Simulation summary

Al1 F6 In1 Mg1 [P312, No. 149]
functional: r²SCAN
bandgap at 300 K computed with the r²SCAN functional: 3.26 eV

Ga3 Ru1 Sr2 [P6<sub>3</sub>/mmc, No. 194]
functional: r²SCAN
unscreened plasma frequency: 3.02 eV
RMS Fermi velocity: 3.66 ×10⁵ m/s
figure of merit ρ<sub>0λ</sub>: 21.3 ×10⁻¹⁶ Ω m²
lowest free-carrier plasma energy: 2.84 eV
maximum Drude plasma frequency: 3.11 eV
figure of merit ρλ along the optimal transport axis: 21.2 ×10⁻¹⁶ Ω m²

P42/mnm TaO2(100) on P-3m1 BaMg2P2(0001)
functional: r2SCAN+rVV10
remark: this method failed a lab check: work of separation
work of separation (WoS): 0.823 J/m2

As4 Be1 Ge2 Mg1 [I-4, No. 82]
functional: r²SCAN
average volume per atom: 22.2 Å³/atom

half-Heusler GdPdSb
functional: vdW-DF-cx+U
average volume per atom: 23.7 Å³/atom

TlCdRhI6 [P312]
functional: r²SCAN
E<sub>f</sub>: -0.68 eV/atom

HoRh2B2C [I4/mmm]
functional: r²SCAN
electron occupation of the 5d subshell per holmium atom: 1.7
band center ε_5d − E<sub>F</sub> of occupied Ho states: -3.30 eV
electron occupation of the 4d subshell per rhodium atom: 8.2
band center ε_4d − E<sub>F</sub> of occupied Rh states: -2.73 eV
electron occupation of the 2p subshell per boron atom: 2.4
band center ε_2p − E<sub>F</sub> of occupied B states: -4.62 eV

Sr2Zr3O8 [C2/m], at 600 K
functional: r²SCAN
cubic anharmonic force as a percentage of the harmonic force at classical thermal displacements: 21
percent of heat-carrying phonon scattering due to four-phonon processes: 8
100 × κ<sub>C</sub>/(κ<sub>P</sub> + κ<sub>C</sub>): 15

Bi4 Mn1 S7 [P-3m1, No. 164]
functional: r2SCAN+rVV10
average volume per atom: 24.6 Å³/atom
expt.: Bi4 Mn1 S7 (C2/m): volume = 24.44 Å³/atom (293 K, diffraction)

Ba4 Hf3 S10 [I4/mmm, No. 139]
functional: r2SCAN+rVV10
average volume per atom: 25.7 Å³/atom

CdPdAu6 [I4/mmm], at 2 GPa
functional: HSE06
average volume per atom: 17.2 Å³/atom

Al1 In1 Sb2 [R3m, No. 160], native aluminum interstitial (Al<sub>i</sub>), growth conditions giving the lowest defect formation energy
functional: r2SCAN+rVV10 with HSE06 band edges
remark: further charges may be stable
defect formation enthalpy with the Fermi energy at midgap: 2.64 eV

Fe3 O8 Sr2 Y1 [P4/mmm, No. 123]
functional: r2SCAN+U
E<sub>f</sub>: -2.58 eV/atom

Ca2 Pd2 Sc1 [P4/mbm, No. 127]
functional: r²SCAN
modulus of rigidity (G): 24.8 GPa
elastic modulus (E): 65.6 GPa
transverse contraction ratio: 0.32
density: 4.83 g/cm^3
hydrostatic bulk modulus: 61.3 GPa
Ranganathan–Ostoja-Starzewski anisotropy index: 0.33

Cu1 Mg7 O8 [P4/mmm, No. 123]
functional: HSE06
effective mass of electrons: 1.10 m₀

S4 Se1 Sr5 [C2/m, No. 12]
functional: HSE06
electronic dielectric constant: 4.29
index of refraction: 2.07
birefringence Δn: 0.002
reflectivity below the band gap: 0.122
electronic polarizability volume: 34.8 Å³ per formula unit

La12 Sc1 Y3 [P4/mmm, No. 123]
functional: r²SCAN
a: 5.214 angstrom
lattice parameter c: 20.96 angstrom

C<sub>13</sub>H<sub>13</sub>ClO<sub>5</sub> [C2, No. 5]
functional: r2SCAN+rVV10
electron effective mass m<sub>n</sub>* (density of states): 16 m₀
effective conduction band density of states (300 K): 1.6e+21 cm⁻³
gap to the next-higher conduction band: 0.03 eV
effective hole mass: 25 m₀
density of states effective mass of holes: 15 m₀
effective density of states in the valence band at 300 K: 1.4e+21 cm⁻³

Al5 Ga1 [P-3m1, No. 164]
functional: r²SCAN
ε″ (interband, 3 eV): 6.7
ε″ (interband, 5 eV): 1.3

Ti3MoIr2 [P-3m1]
functional: BEEF-vdW
theoretical band gap: 0.00 eV

KAgF2 [P63/mmc]
functional: r²SCAN
lowest zone-center optical phonon frequency (negative if imaginary): 32.85 cm^-1
mean clamped-ion dielectric constant: 2.553
mean long-wavelength refractive index: 1.598
refractive index difference n<sub>e</sub> − n<sub>o</sub>: -0.033

Li6 O7 Pb2 [P-1, No. 2]
functional: r²SCAN
mean on-site force constant Φ<sub>ii</sub> of Li: 68 N/m
mean on-site force constant Φ<sub>ii</sub> of Pb: 358 N/m
mean on-site force constant Φ<sub>ii</sub> of O: 151 N/m

H6 K2 O6 Sn1 [R-3, No. 148], electron carriers
functional: HSE06 + spin-orbit coupling
maximum PF/τ at 300 K: 2.7 ×10¹⁰ W/(m K² s)
maximum PF/τ at 600 K: 7.6 ×10¹⁰ W/(m K² s)
maximum PF/τ at 900 K: 14 ×10¹⁰ W/(m K² s)

CeEu3O6 [R-3]
functional: HSE06
theoretical single-spin-channel band gap: 4.48 eV